Simulation summary

formula, symmetry, case, method, remark, result, experiment
CsRb₂ZrCl₈, P2/m, -, r²SCAN+rVV10, -, Cl 3p-band center vs. VBM (occupied states) -2.18 eV, -
amorphous Hf₀.₆₇Al₀.₂₇Zr₀.₀₆Ox, -, -, r²SCAN+rVV10, a learned potential made the glass, high-frequency dielectric constant ε∞ 4.08; zero-frequency dielectric constant 22.5, -
YScIn2N4, P4/mmm, -, PET-OMAD-S (machine-learned potential), -, lowest optical phonon frequency at Γ (imaginary shown as negative) -84.05 cm⁻¹, -
CaSn4Te5, Immm, -, r²SCAN+rVV10, -, enthalpy of formation -0.6 eV per atom, -
AgMnTeO₆, P3̄1c, -, r2SCAN, has imaginary modes, most negative vibrational frequency of the lattice -82 cm⁻¹, -
BaMn₂AsP, I4mm, -, r2SCAN, -, B/G 1.60; longitudinal wave velocity 4.28 km/s; speed of sound (transverse waves) 2.50 km/s; average acoustic velocity 2.77 km/s; characteristic Debye temperature Θ 293 K; glass limit of κ_lat 0.65 W/mK, -
beta-thallium tellurite, -, -, HSE06, -, "theoretical smallest direct band-gap energy Eg,dir 3.12 eV; theoretical Eg^SOC 3.00 eV; theoretical min. direct gap (incl. SOC) 3.02 eV", -
W3Al4, I4/mmm, -, r2SCAN, -, Im ε_inter at ħω = 3 eV 16; Im ε_inter at ħω = 5 eV 19, -
chalcopyrite copper gallium telluride, -, -, PBE0, -, theoretical minimum direct band gap 1.911 eV, band gap = 1.24 eV (at about 300 K)
orthorhombic Ca₃Mn₂O₇, Cmc2₁, -, r²SCAN+U, -, root-mean-square displacement of Ca along one axis at 0 K 0.048 angstrom; root-mean-square displacement of Mn along one axis at 0 K 0.034 angstrom; root-mean-square displacement of O along one axis at 0 K 0.056 angstrom, -
VRh3Zn2, Cmmm, -, r2SCAN, -, DOS at the Fermi level 0.39 per eV per atom, -
manganese phosphorus trisulfide, C2/m, -, r2SCAN, -, V/N 21 Å³/atom, -
ordered Mg₀.₂₅Hg₀.₇₅Se, I4̄2m, -, r²SCAN+rVV10, -, B/G 3.89; longitudinal wave velocity 3.18 km/s; speed of sound (transverse waves) 1.39 km/s; average acoustic velocity 1.57 km/s; characteristic Debye temperature Θ 154 K; glass limit of κ_lat 0.36 W/mK, -
silver antimonate, C2/m, -, HISS+SOC, -, theoretical minimum direct band gap 2.866 eV, "AgSbO3 (Fd-3m): band gap = 2.3 eV (powder, spectroscopic ellipsometry)"
CaFeTi(PO₄)₃, R3c, -, r²SCAN+U, -, distance to the convex hull 0.0 meV atom⁻¹; crystal density 3.08 g/cm³, -
RbAgPu2S4, Cmcm, -, r²SCAN+rVV10, -, shortest Ag–S bond length 2.50 angstrom; shortest Pu–S bond length 2.79 angstrom; shortest Rb–S bond length 3.20 angstrom, -
Pb5ZrTi4O15, Cmm2, "Al on Ti's site, site 4e at 0 0.1 0.45", HSE06, further charges may be stable, charge-state transition level (1+/1−) referenced to the VBM 0.18 eV; charge-state transition level (1+/1−) under the CBM 3.03 eV, -
BaIrGeO₆, P312, +1% biaxial strain in the (0001) plane, PBEsol, doubtful, V/N 15 Å³/atom, -
Pb₃Ti₄SnW₄O₂₄, P1, -, r2SCAN, -, bulk modulus K 114 GPa, -
YZn₄Ag, F4̄3m, -, PBEsol, doubtful: the cell is unstable against strain in DFT, elastic constant C11 49.91 GPa; elastic constant C12 107.5 GPa; elastic constant C44 31.86 GPa, -
NiTeO₄, Imma, -, r²SCAN+U, -, elastic stiffness C11 104 GPa; elastic stiffness C12 31.1 GPa; elastic stiffness C13 58.5 GPa; elastic stiffness C22 279 GPa; elastic stiffness C23 60.4 GPa; elastic stiffness C33 120 GPa, -
BaNi₁₂B₆, R3̄m, -, r2SCAN, -, average second-order on-site IFC of Ba atoms 108 N/m; average second-order on-site IFC of Ni atoms 190 N/m; average second-order on-site IFC of B atoms 163 N/m, -
KNiIrF₆, Imma, -, r²SCAN+U shifted to the HSE06 gap, -, refractive index n along [100] at λ = 589 nm 1.63; refractive index for 589 nm light polarised parallel to the b-axis 1.59; refractive index at 589 nm for light polarized along c 1.57, -
Fr2PbCl4, I4/mmm, -, r²SCAN+rVV10, -, Pb 6s orbital occupancy per atom 1.9; Pb 6s-band center vs. VBM (occupied states) -6.45 eV; Pb 6p orbital occupancy per atom 1.3; Cl 3p orbital occupancy per atom 5.6; Cl 3p-band center vs. VBM (occupied states) -2.39 eV, -
thortveitite-type cadmium pyroarsenate, -, -, HSE06, -, enthalpy of formation -1.3 eV per atom, -
tetragonal YC2, I4/mmm, -, r2SCAN, -, ħω_ph at 50% of cumulative ρ(77 K) 14 meV, -
Zr₈Co₂N, C2/m, -1.2% uniaxial strain along [010], r2SCAN, -, V/N 19 Å³/atom, -
Sc₃NiRh₂, P4/mmm, -, r2SCAN, -, reflectance at 450 nm 31 %; reflectance at 550 nm 39 %; reflectance at 633 nm 54 %; reflectance at 650 nm 56 %, -
Zr₇Sn, Fm3̄m, -, r2SCAN, "metallic, and in good metals electrons carry most of the heat", B/G 2.63; longitudinal wave velocity 4.61 km/s; speed of sound (transverse waves) 2.32 km/s; average acoustic velocity 2.60 km/s; characteristic Debye temperature Θ 273 K; glass limit of κ_lat 0.64 W/mK, -
brucite-type manganese(II) hydroxide, -, -, r²SCAN+U+rVV10, -, largest on-site spin moment (sphere-integrated) 4.29 μ_B, "ordered moment = 4.9 μB (trigonal, for Mn, 4.2 K)"
MgNiO₂, I4₁/amd, -, r2SCAN, not the ground state, a-axis lattice constant 4.194 angstrom; c-axis length 8.365 angstrom; crystal density 5.192 g/cm³; average nearest-neighbor distance 2.089 angstrom, -
Y₂CoGeO₆, P2₁/c, at 600 K, r²SCAN+U, -, κ_lat 3.4 W/mK; isotope-pure lattice thermal conductivity (LTC) 3.4 W/mK; κL at 100 nm grain size 2.9 W/mK; lattice heat diffusivity 0.99 mm²/s; isochoric heat capacity Cv 3.49 MJ/(m³ K); heat-capacity-weighted mean anharmonic linewidth relative to frequency (%) 4.6, -